Computed values

Formula  Space group  System  Method  Remark  Result  experimental value
C₄Cl₄S₃  P1̄, no. 2  P = 1 GPa  rVV10  -  V/N 19.2 Å^3/atom  C4Cl4S3 (P-1) at ambient pressure: volume = 21.18 Å³/atom (180 K, diffraction)
Sr₂YAg₂  P4/mbm, no. 127  -  r2SCAN meta-GGA  -  formation energy from the elements -0.15 eV/atom  -
Ta₃N  C2/m, no. 12  -  r2SCAN meta-GGA  -  magnetization M 0.00 μB/atom  -
B5P2BiSb2  R3m  -  PET-OMat-S (machine-learned potential)  -  formation energy from the elements 0.34 eV/atom  -
C7H4BrNO3  P21/c  -  HSE06 hybrid DFT  -  calculated VBM–CBM gap 3.48 eV  -
MgRuP  Pnma, no. 62  -  r2SCAN meta-GGA  -  mean Bader effective charge Q_B of Mg 1.64 e; mean Bader effective charge Q_B of Ru -0.65 e; mean Bader effective charge Q_B of P -0.98 e  -
Y₆RuO₁₂  R3̄, no. 148  -  HSE06 hybrid DFT  -  calculated minimum direct band gap 1.13 eV  -
L11 NiCu  R3̄m, no. 166  j: 0.0, double counting: fixed, bands: pbesol, kelvin: 600  PBEsol+DMFT at 600 K with J = 0 eV and a fixed double counting  -  DMFT magnetic-ion character of the band-edge states (lesser of the two edge values, 0 if there is no gap or a broad band defines it) 0.00 %  -
Ti2NbNi2  P4/mbm  -  r2SCAN meta-GGA  -  saturation magnetic polarisation J_s 0.13 T; spin polarization at the Fermi level 14 %  -
BaZn₂O₃  Immm, no. 71  native O interstitial, in the growth limit that most favours this defect  r2SCAN with HSE06 band edges  -  E_f(q = 0, E_F = E_VBM) 2.39 eV; E_f(q = -1, E_F = E_VBM) 4.23 eV; E_f(q = -2, E_F = E_VBM) 5.98 eV  -
V₂Cl₃F  C2/m, no. 12  -  r2SCAN+U+rVV10 shifted to the HSE06 gap  -  long-wavelength refractive index 1.76; ion-clamped dielectric constant 3.11; n(589 nm) 1.79; double refraction at long wavelengths 0.051; birefringence Δn at 589 nm 0.058; Abbe number V_d 39  -
F-43m BN(100) on Pm-3m BaZrO3(100)  -  -  r2SCAN+rVV10  -  work of interfacial separation 2.63 J m⁻²; shortest interfacial contact distance 1.38 Å; dipole potential step across the interface 1.91 eV  -
Nb4W3Mo4  C2/m  -  r2SCAN meta-GGA  -  Nb 4d PDOS per atom integrated over occupied states 4.2; occupied Nb 4d band centre relative to E_F -2.25 eV; W 5d PDOS per atom integrated over occupied states 4.9; occupied W 5d band centre relative to E_F -2.43 eV; Mo 4d PDOS per atom integrated over occupied states 5.2; occupied Mo 4d band centre relative to E_F -2.42 eV  -
Sb2SSe2  -  sheet, two layers, turned 180°, Se over Se  r2SCAN+D3(BJ)  -  binding energy per unit area between the two layers 0.195 J m⁻²  -
Cr₅S₈  C2/m, no. 12  -  PBEsol+DMFT at 600 K with a fixed double counting  -  DMFT magnetic-ion character of the band-edge states (lesser of the two edge values, 0 if there is no gap or a broad band defines it) 0.00 %; average long-lived magnetic moment of the Cr atoms from DMFT 2.86 Bohr magnetons  -
InGaTe3  P21/m  -  r2SCAN+D3(BJ)  -  lowest zone-centre optic mode frequency (negative when imaginary) 18.53 cm⁻¹  -
CuAlP2Se6  R3  -  r2SCAN+rVV10 shifted to the HSE06 gap  -  long-wavelength refractive index 2.79; ion-clamped dielectric constant 7.78; n(589 nm) 3.09; double refraction at long wavelengths 0.603; birefringence Δn at 589 nm 0.845; direct absorption edge (α = 1 μm⁻¹) 2.37 eV  -
Mg2CoRuAs2  Ibam  -  r2SCAN meta-GGA  -  d(log moment)/d(log volume) 2.47; bulk modulus 108 GPa  -
Ta3Re2B2  Cmmm  (131) surface  r2SCAN meta-GGA  -  surface energy 3.61 J m⁻²  -
Ca₂HfTiO₆  P2₁/c, no. 14  -  HSE06 hybrid DFT  -  calculated minimum direct band gap 4.64 eV; calculated band gap in the presence of spin-orbit coupling 4.60 eV; calculated minimum vertical band gap in the presence of SOC 4.60 eV  -
NaSrTiF₆  P2₁2₁2₁, no. 19  -  r2SCAN+U  -  convex hull distance ΔE_hull 14 meV atom⁻¹; theoretical density 3.41 g/cm3  -
TlCuO  P2₁2₁2₁, no. 19  -  r2SCAN+U  -  formation energy from the elements -0.61 eV/atom  -
W₂Rh₄CuNi  P4/nmm, no. 129  2/2 SL  r2SCAN meta-GGA  -  V/N 13.6 Å^3/atom  -
Bi2Fe4O9  Pbam  -  r2SCAN+U  -  rms vibrational amplitude of bismuth along a single axis at T = 0 K 0.032 Å; rms vibrational amplitude of iron along a single axis at T = 0 K 0.039 Å; rms vibrational amplitude of oxygen along a single axis at T = 0 K 0.060 Å  -
Ag₂HgSnTe₃S  Cm, no. 8  n-type carriers  HSE06+SOC  -  Seebeck coefficient at 900 K and a carrier concentration of 1e+18 cm⁻³ -244 μV/K; Seebeck coefficient at 900 K and a carrier concentration of 1e+19 cm⁻³ -238 μV/K; Seebeck coefficient at 900 K and a carrier concentration of 1e+20 cm⁻³ -134 μV/K  -
Ni₃Pt₄Ga₂  C2/m, no. 12  -  r2SCAN meta-GGA  -  bulk modulus K 215 GPa  -
YMgHg₂  Fm3̄m, no. 225  -  r2SCAN meta-GGA  -  density of states at the Fermi energy including spin-orbit interaction 0.31 per eV per atom  -
YCd₄O(BO₃)₃  Cm, no. 8  -  r2SCAN meta-GGA  -  mean Bader effective charge Q_B of Y 2.28 e; mean Bader effective charge Q_B of Cd 1.37 e; mean Bader effective charge Q_B of B 2.40 e; mean Bader effective charge Q_B of O -1.50 e  -
SrCuSbOSe₂  P2₁/m, no. 11  vanadium substitutional on Cu  r2SCAN with HSE06 band edges  further charges may be stable  transition level (4+/3+) above E_v 0.05 eV; transition level (4+/3+) below E_c 1.82 eV; triple donor level (3+/2+) above E_v 0.28 eV; triple donor level (3+/2+) below E_c 1.59 eV; double donor level (2+/+) above E_v 1.13 eV; double donor level (2+/+) below E_c 0.74 eV  -
KAsTeO₆  P312, no. 149  -  r2SCAN+rVV10  -  orientationally averaged coefficient of linear thermal expansion α_L at 300 K from fully quasiharmonic r²SCAN calculations 11.8 10⁻⁶/K; fraction of the positive contribution to thermal expansion canceled by modes with negative Grüneisen parameters at 300 K (r2SCAN) 0.00 %; minimum principal CTE α_min at 300 K (r2SCAN) 4.2 10⁻⁶/K; r2SCAN linear thermal expansion coefficient (LTEC) along the direction of maximum expansion at 300 K 24.5 10⁻⁶/K  -
Ag₃AsS₄  Pmn2₁, no. 31  -  HSE06 hybrid DFT  -  calculated minimum direct band gap 1.75 eV; calculated band gap in the presence of spin-orbit coupling 1.71 eV  -
SrAg₂ZnF₆  P2₁/c, no. 14  -  r2SCAN meta-GGA  -  mean Bader effective charge Q_B of Ag 0.77 e; mean Bader effective charge Q_B of Sr 1.70 e; mean Bader effective charge Q_B of Zn 1.52 e; mean Bader effective charge Q_B of F -0.79 e  -